First-principles data

HSE06 gives Cu4 Si1 (space group #229) (remark: without LO-TO splitting) a maximum zone-center phonon frequency (no LO-TO splitting) of 390 cm⁻¹.
PBEsol predicts that As1 In3 Sb2 (space group #156) (remark: without LO-TO splitting) has a maximum zone-center phonon frequency (no LO-TO splitting) of 202 cm⁻¹.
PET-OMat-S+D3(BJ) (machine-learned potential) predicts that Mo1 S1 Te1 (space group #8) (-3% uniaxial strain along [010]) (remark: without LO-TO splitting) has a maximum zone-center phonon frequency (no LO-TO splitting) of 423 cm⁻¹.
HSE06 predicts that LiSi2Sb3 (space group Imm2) (remark: without LO-TO splitting) has a maximum zone-center phonon frequency (no LO-TO splitting) of 403 cm⁻¹.
PBEsol predicts that Al5 Sn1 (space group #65) (remark: without LO-TO splitting) has a maximum zone-center phonon frequency (no LO-TO splitting) of 289 cm⁻¹.
r²SCAN predicts that Co2 Ge1 S4 (space group #227) (remark: without LO-TO splitting) has a maximum zone-center phonon frequency (no LO-TO splitting) of 340 cm⁻¹.
SevenNet-0 (machine-learned potential) predicts that Al4 Cu1 Nb1 Ti2 (space group #47) (remark: without LO-TO splitting) has a maximum zone-center phonon frequency (no LO-TO splitting) of 298 cm⁻¹.
r²SCAN gives cubic Pt₃Al (-2.4% biaxial strain in the (001) plane) (remark: without LO-TO splitting) a maximum zone-center phonon frequency (no LO-TO splitting) of 235 cm⁻¹.
PBEsol predicts that Ba1 In2 N2 Sr1 (space group #74) (remark: without LO-TO splitting) has a maximum zone-center phonon frequency (no LO-TO splitting) of 575 cm⁻¹.
PBEsol gives Mg4Mn4Si3Ge (space group I4mm) (+0.5% uniaxial strain along [110]) (remark: not the ground state; without LO-TO splitting) a maximum zone-center phonon frequency (no LO-TO splitting) of 377 cm⁻¹.
PET-OMat-S (machine-learned potential) gives Ge1 Nb2 Si1 Ta2 (space group #99) (on the lattice of Ta2Zr2GeSi) (remark: without LO-TO splitting) a maximum zone-center phonon frequency (no LO-TO splitting) of 338 cm⁻¹.
PET-OMAD-S (machine-learned potential) gives Al4 Ca1 Pd2 Si2 Sr1 (space group #5) (remark: without LO-TO splitting) a maximum zone-center phonon frequency (no LO-TO splitting) of 401 cm⁻¹.
MACE-MPA-0 (machine-learned potential) predicts that HgZn3Se2Te2 (space group R3m) (remark: without LO-TO splitting) has a maximum zone-center phonon frequency (no LO-TO splitting) of 203 cm⁻¹.
rVV10 predicts that C₂H₇N₃O₂ (space group #2) (at 4 GPa) (remark: without LO-TO splitting) has a maximum zone-center phonon frequency (no LO-TO splitting) of 3189 cm⁻¹.
BEEF-vdW predicts that zinc-blende gallium antimonide (remark: without LO-TO splitting) has a maximum zone-center phonon frequency (no LO-TO splitting) of 205 cm⁻¹. Experimentally, it has a highest zone-centre phonon of 226 cm⁻¹ (by Raman scattering, on a bulk sample).
PBEsol+D3(BJ) gives F1 Te1 Y1 (space group #186) (on the lattice of YSeF) (remark: without LO-TO splitting) a maximum zone-center phonon frequency (no LO-TO splitting) of 319 cm⁻¹.